Si2SeO3 [C2] by PET-MAD-S 1.6 (machine-learned potential) -> volume 17.7 Å^3/atom
BaAgAsSe3 [P21/m] by SevenNet-l3i5 (machine-learned potential) -> volume 26.7 Å^3/atom
FeI2Cl2 [Cmmm] by r²SCAN+U+rVV10 -> volume 30.0 Å^3/atom
HfRuIn5 [P4/mmm] by r²SCAN -> volume 21.5 Å^3/atom
PbB2S4 [I422] by PET-OMAD-S (machine-learned potential) -> volume 18.7 Å^3/atom
Y2Pt3PdGa2 [P3m1] by r²SCAN -> volume 18.7 Å^3/atom
TlSb3F18 [P-3] by r²SCAN+rVV10 -> volume 14.4 Å^3/atom [experimental value: volume 14.98 Å³/atom (200 K, diffraction)]
Pt6SbAsTe2 [R3m] by r²SCAN -> volume 20.6 Å^3/atom
BaSrMgAsP [Cmc21] by r²SCAN+rVV10 -> volume 29.1 Å^3/atom
CaZn2Al2 [I4/mmm] by r²SCAN+D4 -> volume 18.8 Å^3/atom
ScIn2YN4 [C2/m] by PET-OMat-S (machine-learned potential) -> volume 13.1 Å^3/atom
La3Ni2In7 [Cmmm] by r²SCAN -> volume 24.9 Å^3/atom